First-principles data

r2SCAN run on Au1 Co2 Ge4(10-14) surface (space group R-3m), terminated by Ge over CoGe finished: vacuum work function = 4.65 eV
r²SCAN+rVV10 run on Au1 Br4 Fr1 (space group P21/c) finished: ΔE_hull = 0.0 meV atom⁻¹, D_calc = 5.61 g cm⁻³, formation enthalpy with spin-orbit coupling = -0.858 eV atom⁻¹
r²SCAN+rVV10 run on Hf2 S6 Ti1 (space group C2/m) finished: formation energy = -1.70 eV atom⁻¹
PBEsol run on C1 Mn2 Si2 Y2 (space group C2/m), non-spin-polarized finished: volume per atom = 15.2 A^3/atom
r2SCAN run on Al2 Si1 Zr1 (space group I-4m2) finished: average interband contribution to Im(ε) in the 800–2500 nm range = 25
r2SCAN run on W2 Zr3 (space group I4/mmm), -0.8% [001] uniaxial strain finished: average DOS within approximately ±0.2 eV of the Fermi level = 1.397 states/eV per atom, total energy per atom referenced to zero strain = 0.329 meV atom⁻¹, uniaxial stress (tension positive) = -0.540 GPa
r2SCAN run on Ca2ZnAsP (space group Cmc21) (remark: signs depend on the cell's orientation) finished: r23 Pockels coefficient = 0.62 pm/V, r51 Pockels coefficient = -0.46 pm/V, r42 Pockels coefficient = -0.17 pm/V, r13 Pockels coefficient = -0.14 pm/V, r33 Pockels coefficient = 0.09 pm/V
r²SCAN+rVV10 run on Na2HfSnSe4 (space group P2/m) finished: plasma frequency ω_p = 0.33 eV, root mean square (RMS) electron velocity on the Fermi surface = 1.98 ×10⁵ m/s, interconnect figure of merit ρλ = 977 ×10⁻¹⁶ Ω m², min. plasma freq. = 0.15 eV, maximum plasma energy ħω_p = 0.40 eV, electrical resistivity times electron mean free path (ρ·λ) for transport along the best axis = 645 ×10⁻¹⁶ Ω m²
r²SCAN+SOC run on F6 Os1 Ra1 (space group R-3m) (remark: may be wrong, to judge by measurements) finished: net spin magnetization = 0.19 T
r2SCAN run on Ca2CuCoN2 (space group Pmmm) finished: net magnetic moment μ = 0.00 μB per atom
HSE06 run on ScAg2In (space group Fm-3m), Zn substituting for Ag, 1 in 16 finished: average DOS within approximately ±0.4 eV of the Fermi level = 0.286 states/eV per atom
r2SCAN run on Th5C (space group R-3m) finished: r2SCAN electron-phonon resistivity at room temperature in the lowest-resistivity direction = 34.99 μΩ·cm
r2SCAN run on Mo1 O6 Ta2(001) surface (space group P42/mnm) finished: surface energy = 1.58 J m-2
PBEsol run on CdHgZn2Te4 (space group Cm), -1% uniaxial strain along [100] (remark: without LO-TO splitting) finished: highest-frequency Γ mode without LO–TO splitting = 183 cm^-1
r²SCAN+rVV10 run on Mn1 Rb2 Se2 (space group Ibam), calculated at 300 K finished: lattice thermal conductivity (κ_l) along [100] = 0.94 W/(m·K), κ_lat (b axis) = 0.72 W/(m·K), c-axis lattice thermal conductivity = 1.8 W/(m·K)
PBEsol run on rock-salt yttrium monoarsenide finished: volume per atom = 23.7 A^3/atom [measured: volume = 24.21 Å³/atom (diffraction)]
r2SCAN run on YGa6 contact to N-terminated diamond(100) finished: γ_int = 2.07 J m-2
r2SCAN run on ZnAl2GeN4 (space group I-42m) finished: highest directional κ_L at room temperature (r2SCAN) = 81.78 W/(m·K)
HSE06+D3 run on Hf4 S10 Zr1 (space group C2/m), 2D slab, 2L finished: calculated smallest valence-to-conduction band gap at the same k-point = 2.027 eV
rSCAN run on Co4Ni3Pd (space group P-6m2) finished: average DOS within approximately ±0.2 eV of the Fermi level = 0.918 states/eV per atom, spin polarization near the Fermi level = -71.90 %, largest on-site spin moment = 1.942 μ_B
r2SCAN run on MnAu (space group P4/mmm) finished: avg. Bader charge (Mn) = 0.97 e, avg. Bader charge (Au) = -0.97 e
r2SCAN run on Au2 Ga1 Sn8 (space group C2/m) finished: volume per atom = 26.1 A^3/atom
r2SCAN run on Rh2PtIn (space group P4/mmm) finished: DOS(E_F) (with SOC) = 0.69 per eV per atom
r²SCAN+rVV10 run on F6 Hf1 In2 (space group P-3m1) finished: number of 5s electrons per indium atom in filled states = 1.5, DOS-weighted average of E − E_VBM over occupied In 5s states = -3.30 eV, number of 5p electrons per indium atom in filled states = 0.8, DOS-weighted average of E − E_VBM over occupied In 5p states = -4.18 eV, number of 5d electrons per hafnium atom in filled states = 1.4, DOS-weighted average of E − E_VBM over occupied Hf 5d states = -7.10 eV